When CuGaSeTe (I-42d) is measured, the band gap is 1.5 eV (film, optical transmittance and reflectance). We ran PBEsol0 on CuGaSeTe (I212121) (+1.6% biaxial strain in the (100) plane) and found that its computed lowest direct band-gap energy E_dir is 1.570 eV.
When Ca2InAlS5 (Cmc2_1) is calculated with DFT (r2SCAN), the band gap pressure coefficient is 28.6 meV/GPa, the computed ∂Eg/∂(ln V) is -1.34 eV, the computed slope of the minimum direct gap vs. ln(V/V0) is -3.18 eV and the bulk modulus (K) is 46.8 GPa.
We ran DFT (r2SCAN) on Ag6TeSe2 (C2/c) and found that its Vzz(Te) is -25.8 ×10²¹ V/m², its EFG asymmetry (Te) is 0.05, its Vzz(Se) is 6.49 ×10²¹ V/m² and its EFG asymmetry (Se) is 0.49.
When Ni (111) on BeO (10−10) is calculated with r2SCAN+rVV10 with HSE06 band edges, the n-type Schottky barrier is 5.33 eV.
When an O-for-N substitution (O_{N}) in β-Si3N4 (2c site (1/3, 2/3, 0.25)) is calculated with r2SCAN with HSE06 band edges, the ZPL energy for hole capture by the -1 charge state is 3.87 eV, the lattice relaxation energy for hole capture by the -1 charge state is 1.07 eV, the ⟨ħω⟩ (h⁺ capture, initial q = -1) is 75 meV, the lower limit of the Huang-Rhys parameter for hole capture at q = -1 is 14.2, the classical barrier for nonradiative hole capture in charge state -1 is 1.84 eV and the peak emission energy Eem for hole capture at charge -1 (if radiative) is 2.80 eV.
When Tl2PbGeS4 (P2_1/c) is calculated with r2SCAN+rVV10, the average Bader volume per Tl atom is 29.9 Å^3, the average Bader volume per Pb atom is 25.1 Å^3, the average Bader volume per Ge atom is 12.2 Å^3 and the average Bader volume per S atom is 28.4 Å^3.
When Y3NTe3 (P2_1/c) is calculated with hybrid DFT (HSE06), the electronic dielectric constant is 7.89, the index of refraction (n) is 2.81, the birefringence magnitude is 0.139, the below-gap reflectance is 0.226 and the electronic contribution to the polarizability is 32.7 Å³ per formula unit.
We ran DFT-PBEsol on InGa2AlAs2P2 (P2) and found that its atomic volume is 23 A^3/atom.
When CuAl2Cr3Se8 (R3m) is calculated with DFT (r2SCAN), the phonon free energy Fph(50 K) is 35 meV/atom, the phonon free energy Fph(100 K) is 32 meV/atom, the phonon free energy Fph(200 K) is 15 meV/atom, the phonon free energy Fph(298 K) is -12 meV/atom, the phonon free energy Fph(600 K) is -137 meV/atom and the phonon free energy Fph(1000 K) is -362 meV/atom.
When Fr2MnTiS4 (Fddd) is calculated with r2SCAN+rVV10, the magnetization M is 0.0 Bohr magnetons per atom.
When Mn7Co (Im-3m) is calculated with DFT (r2SCAN), the magnetization M is 0.7 Bohr magnetons per atom.
We ran DFT (r2SCAN) on HfMnFe4 (F-43m) and found that its average Bader volume per Hf atom is 13.5 Å^3, its average Bader volume per Mn atom is 13.2 Å^3 and its average Bader volume per Fe atom is 13.4 Å^3.
When the (112) surface plane of TiAl3-type VPt3 (outermost layer VPt3, subsurface VPt3) is calculated with DFT (r2SCAN), the surface energy per unit area is 1.9 J/m^2.
When CrFe3Rh12 (P4/mmm) is calculated with DFT (r2SCAN), the (ρλ)_max (worst transport axis) is 10.9 ×10⁻¹⁶ Ω m² and the spin polarisation of the current is 4 %.
We ran a dielectric-dependent hybrid with spin–orbit coupling on the junction between β-Ga1.75Al0.25O3 and β-Al0.5In0.25Ga1.25O3, (−201) orientation, at the in-plane lattice constant of β-Al0.5In0.25Ga1.25O3 and found that its band offset CBM(second layer) − CBM(first layer) is 0.123 eV, its computed band gap Eg of the first layer is 5.14 eV and its computed band gap Eg of the second layer is 5.13 eV.
When a 2D sheet of Bi2Sb2S3Se3 (Pmc2_1) (thickness of 2 layers) is calculated with r2SCAN+D3(BJ)+SOC, the computed lowest direct band-gap energy E_dir is 1.091 eV.